First-principles data

Formula	Space group	System	Method	Remark	Result	lab value
PbBiFeTiO<sub>6</sub>	Imm2	-	r2SCAN+U	-	absolute value of the spin moment μ<sub>S</sub> at the Fe site (SOC included) 3.76 μB	-
Zr3NiIr2Al3	P-62m	-	r2SCAN meta-GGA	-	unscreened plasma frequency 3.52 eV; Fermi velocity v<sub>F</sub> (rms) 4.31 ×10⁵ m/s; ρ<sub>0λ</sub> product 19.0 ×10⁻¹⁶ Ω m²; smallest intraband plasma frequency 1.69 eV; ħω_p (max) 5.62 eV; ρλ along the most favorable axis 7.95 ×10⁻¹⁶ Ω m²	-
Ba4BiPBr2	P2/m	-	r2SCAN+rVV10	-	electron m* at 16° relative to the c axis 0.51 m_e; conduction-band effective mass normal to that direction 0.44 m_e	-
La2PdCuZn4	Amm2	-	r2SCAN meta-GGA	-	reflectivity at 450 nm 56 %; reflectivity at 550 nm 62 %; reflectivity at 633 nm 59 %; reflectivity at 650 nm 58 %	-
La<sub>2</sub>Rh<sub>3</sub>IrGe<sub>4</sub> (lanthanum rhodium iridium germanide)	P-4m2	-	r2SCAN meta-GGA	-	ΔE<sub>f</sub> -0.92 eV per atom	-
Fm-3m Ni(100) on I-42d MgGeP2(001)	-	-	r2SCAN+rVV10 with HSE06 band edges	this method failed a lab check: a barrier's change between two metals on one substrate	n-type Schottky barrier height 1.33 eV; p-type Schottky barrier height 0.752 eV	-
Cu<sub>2</sub>SbTe	P-6m2	-	r2SCAN meta-GGA	-	volume-normalised absorption cross-section of a small spherical particle in water over 400–700 nm 24 μm²/μm³; volume-normalised absorption cross-section of a small spherical particle in water over 700–1350 nm 2.8 μm²/μm³	-
K3EuV2O8	P21/m	-	r2SCAN meta-GGA	-	conduction-band effective mass 22.00 m_e	-
Al<sub>0.5</sub>V<sub>1.5</sub>O<sub>3</sub>	C2/c	chemically disordered alloy	HSE06 hybrid DFT	-	theoretical band gap 2.31 eV	-
UNiGa<sub>5</sub> intermetallic	P4/mmm	-	r2SCAN meta-GGA	-	interband ε<sub>2</sub> at 3 eV 19; interband ε<sub>2</sub> at 5 eV 10	-
P63/mcm Hf5Si3(10-10) on Cmcm ZrSi2(010)	-	-	r2SCAN+rVV10	-	work of separation 4.79 J/m2; minimum interfacial distance 2.70 angstrom; contact potential difference -1.39 eV	-
Gd3AlC	Pm-3m	-	r2SCAN meta-GGA	-	V/N 24.2 Å³/atom	-
Ge<sub>3</sub>SiO<sub>8</sub>	P3<sub>2</sub>21	inner-shell 1s electrons of O atoms, reference: IrO2, in space group 136	r2SCAN meta-GGA	-	E<sub>B</sub> measured from E<sub>VBM</sub> 528.90 eV; core-level shift (CLS) -1.10 eV; initial-state term of the binding energy shift ΔE<sub>B</sub> -3.74 eV; screening contribution to the core-level shift 2.64 eV	-
ZrNbC (zirconium niobium carbide)	P-3m1	P = 10 GPa	r2SCAN-L	-	density of electronic states g(E) within roughly 0.4 eV on either side of the Fermi level 0.688 states/eV per atom	-
C5H6N4O	P21	-	r2SCAN+rVV10	-	V/N 8.7 Å³/atom	volume 9.37 Å³/atom (295 K, diffraction)
hexagonal Ti (0001) deposited on hexagonal GaS (0001)	-	-	r2SCAN+rVV10	this method failed a lab check: work of separation	work of separation 2.43 J/m2	-
amorphous Si<sub>31.7</sub>B<sub>7.9</sub>O<sub>30.2</sub>N<sub>30.2</sub>	-	-	r2SCAN meta-GGA	a learned potential made the glass	zero-frequency dielectric constant 5.73	-
Na3In(PO4)2	P21/c	-	r2SCAN meta-GGA	-	hull distance 0.0 meV/atom; cohesive energy (E<sub>coh</sub>) 4.88 eV per atom; mass per unit volume 3.74 g cm⁻³	-
RbMnBiCl<sub>6</sub> (rubidium manganese bismuth chloride)	P312	-	HSE06+BSE	-	E<sub>B</sub> of the lowest-lying direct exciton 1.298 eV; lowest optically allowed excitonic transition energy 3.312 eV; n(589 nm) with excitonic effects 1.897	-
Cd8Te7Se	F-43m	F on Te's site, site 24g at 0.5 0.25 0.25	HSE06 hybrid DFT	further charges may be stable	(-/+) CTL above the VBM 1.37 eV; (-/+) CTL below the CBM 0.03 eV	-
Ta<sub>2</sub>Si (tantalum silicide)	P-3m1	-2% biaxial strain parallel to (10-10)	HSE06 hybrid DFT	-	lowest ω<sub>opt</sub>(Γ) (< 0 if imaginary) 121.9 cm^-1	-
cubic TaIr<sub>3</sub> (110) deposited on tetragonal SnO<sub>2</sub> (110)	-	-	r2SCAN+rVV10	-	minimum interfacial distance 1.95 angstrom; interface dipole Δ -2.05 eV	-
amorphous Zn<sub>29.9</sub>In<sub>11.5</sub>Ga<sub>4.6</sub>O<sub>54</sub>	-	-	r2SCAN+rVV10	a learned potential made the glass; this method failed its lab check; its conductivities tend to be low	Allen–Feldman thermal conductivity κ<sub>AF</sub> at T = 600 K 0.858 W/mK	-
BaAuSn<sub>3</sub> intermetallic	I4mm	-	r2SCAN meta-GGA	-	a-axis plasma energy 5.3 eV; Drude plasma energy ħω_p in the c direction 2.1 eV	-